First-principles data

We ran r²SCAN on Na4Ni3FeO8 (sodium nickel iron oxide) [C2/m] and found that its max. atomic moment is 3.07 μ_B, its saturation magnetization is 0.00 T and its energy gain of the FM state over the most stable alternative spin configuration is -37 meV per magnetic atom.

We ran r2SCAN+U on Ra2Fe2O5 (radium iron oxide) [I4/mmm] and found that its max. atomic moment is 3.70 μ_B, its saturation magnetization is 0.00 T and its energy gain of the FM state over the most stable alternative spin configuration is -276 meV per magnetic atom.

We ran r²SCAN on Ra2YBiO6 (radium yttrium bismuth oxide) [Fm-3m] (species: O2, start: crystal) and found that its energy required to liberate one O2 molecule is 4.45 eV per molecule and its weight fraction released as O2 in the first step is 1.9 %.

When the Ta-Nb-Bi compound TaNbBi2 [Imm2] is calculated with LDA (remark: without LO-TO splitting), the highest phonon wavenumber at q = 0 (without LO–TO splitting) is 220 cm⁻¹.

We ran GGA-PBEsol on Ca3NTl [Pm-3m] and found that its volume is 23.2 Å3/atom.

We ran AM05 on zinc-blende BeSe [F-43m] ((001) in-plane biaxial strain of -1.5%) and found that its electron band mass is 0.34 mₑ.

We ran r2SCAN+rVV10 on Cs2NaMnCl6 (cesium sodium manganese chloride) [I4/mmm] and found that its crystal density is 3.42 g/cm³ and its cohesive energy per atom is 3.41 eV per atom.

When Tl7Ni2F11 [Imm2] is calculated with r2SCAN+U, the crystal density is 7.89 g/cm³.

When Ge2Se3 [P2_1] is calculated with r2SCAN+rVV10, the theoretical band gap is 1.38 eV. In the lab, Ge2Se3 (amorphous) shows an optical gap of 1.8 eV.

When MgMnAu5Zn3 [R3m] is calculated with r²SCAN, the crystal density is 12.99 g/cm³, the energy relative to the most stable decomposition products is 10 meV atom⁻¹, the cohesive energy per atom is 2.97 eV per atom and the DOS(EF) is 0.28 per eV per atom.

When SrCaPd2N2 (strontium calcium palladium nitride) [Pmmm] is calculated with r2SCAN+rVV10, the spin polarization of the current (negative for minority spin) is 0.0 %, the RMS Fermi velocity vF,rms is 5.50 10⁵ m/s, the minimum plasma frequency over all directions is 1.17 eV, the ρλ product is 12.7 10⁻¹⁶ Ω m², the minimum ρλ over the transport axes is 4.5 10⁻¹⁶ Ω m² and the resistivity–mean free path product along the least favorable axis is 177.3 10⁻¹⁶ Ω m².

When SiNF [P213] is calculated with r²SCAN, the crystal density is 3.42 g/cm³, the energy relative to the most stable decomposition products is 221 meV atom⁻¹ and the cohesive energy per atom is 5.39 eV per atom.

When Ca4SnSeS4 [I4/m] is calculated with r²SCAN, the crystal density is 3.34 g/cm³, the energy relative to the most stable decomposition products is 50 meV atom⁻¹ and the cohesive energy per atom is 4.60 eV per atom.

We ran r²SCAN on the Ir-In compound IrIn4 [Im-3m] and found that its crystal density is 8.89 g/cm³, its energy relative to the most stable decomposition products is 129 meV atom⁻¹, its cohesive energy per atom is 3.44 eV per atom and its DOS(EF) is 0.83 per eV per atom.

When Ta2TiCN2 [P-6m2] is calculated with PET-MAD-S 1.6 (machine-learned potential) (remark: without LO-TO splitting), the highest phonon wavenumber at q = 0 (without LO–TO splitting) is 616 cm⁻¹.

We ran r2SCAN+D3(BJ) on cubic BaSnO3 [Pm-3m] and found that its electron band mass is 0.20 mₑ. In the lab, BaSnO3 (cubic perovskite, Pm-3m) shows an electron mass of 0.19 m_e (film, 1.6e+19 carriers per cm³, n-type, at or below this carrier density).

When KZnP (potassium zinc phosphide) [P-6m2] is calculated with GGA-PBEsol, the directionally averaged hole effective mass (harmonic mean) is 0.242 mₑ.

We ran r2SCAN+rVV10 on Cs2AuSbCl6 [Fm-3m] and found that its crystal density is 4.44 g/cm³, its energy relative to the most stable decomposition products is 87 meV atom⁻¹ and its cohesive energy per atom is 3.05 eV per atom.

When delta-Al3Ni2 is calculated with GGA-PBEsol, the DOS within ~0.2 eV of EF is 0.266 states/eV per atom, the modulus of rigidity (Hill average) is 92.21 GPa, the Young's modulus (Voigt–Reuss–Hill average) is 227.6 GPa, the elastic stiffness constant C11 is 256.8 GPa, the elastic stiffness constant C12 is 93.70 GPa and the elastic stiffness constant C13 is 70.93 GPa. Experiment gives Al3Ni2 (P-3m1) a Young's modulus of 229 GPa (nanoindentation).

When Pr2MgCu6 [C2/m] is calculated with r²SCAN, the crystal density is 7.42 g/cm³, the energy relative to the most stable decomposition products is 74 meV atom⁻¹ and the DOS(EF) is 0.43 per eV per atom.

When Ar2K3F3 [I4/mmm] is calculated with r2SCAN+rVV10, the crystal density is 2.15 g/cm³, the energy relative to the most stable decomposition products is 55 meV atom⁻¹ and the cohesive energy per atom is 2.87 eV per atom.

When Bi2CdO4 (bismuth cadmium oxide) [C2/m] is calculated with r2SCAN+D4 (remark: without LO-TO splitting), the highest phonon wavenumber at q = 0 (without LO–TO splitting) is 513 cm⁻¹.

We ran r2SCAN+rVV10 on CsMn4P3 (cesium manganese phosphide) [P4/mmm] and found that its crystal density is 4.40 g/cm³ and its cohesive energy per atom is 3.81 eV per atom.

We ran PET-OMat-S (machine-learned potential) on SrNi2As2 (strontium nickel arsenide) [I4/mmm] and found that its volume is 17.9 Å3/atom.

We ran r2SCAN+rVV10 on CsK2YCl6 (cesium potassium yttrium chloride) [Fm-3m] and found that its magnetic moment per atom is 0.00 μB per atom.

We ran PBEsol, from the optical spectrum on Cs7AuC58 (cesium gold carbide) [P2/m] (wavelength: 633, thickness: 10) and found that its ωp,intra is 2.54 eV.

We ran GGA-PBEsol on Nb3VN4 (niobium vanadium nitride) [P-6m2] and found that its enthalpy of formation is -1.27 eV per atom.

When Cs2BrClF2 [Cmcm] is calculated with r²SCAN, the magnetic moment per atom is 0.00 μB per atom.

When Rb2NaVCl6 (rubidium sodium vanadium chloride) [Fm-3m] is calculated with r2SCAN+rVV10, the crystal density is 2.95 g/cm³, the energy relative to the most stable decomposition products is -6 meV atom⁻¹ and the cohesive energy per atom is 3.65 eV per atom.

When a sheet of W2MoS6 [Cm] (1 layer) is calculated with PET-MAD-S 1.6+D3(BJ) (machine-learned potential), the cleaving energy is 0.50 J m⁻².

When the Nb-Cd compound NbCd [Pmma] ((001) in-plane biaxial strain of -0.5%) is calculated with optB88-vdW, the DOS within ~0.2 eV of EF is 0.806 states/eV per atom and the mean Fermi speed is 3.799 10⁵ m/s.

We ran GGA-PBE on Li2Ba3Ag2Au2 [I4/mmm] (wavelength: 530, thickness: 10) and found that its plasma energy (minimum over polarisation directions) is 3.54 eV.